Laboratory data

Task: give the experimental result for CeAl2 (Fd-3m, Z = 8, diffraction).
Answer: cell volume 521.7 Å³, or 21.74 Å³ per atom

Q: What cell volume has been measured for Rb2W3SeO12 (hexagonal, layered HTO-related, P63, Z = 2, single crystal, 293 K, single-crystal X-ray diffraction)?
A: 549.5 Å³, or 15.26 Å³ per atom.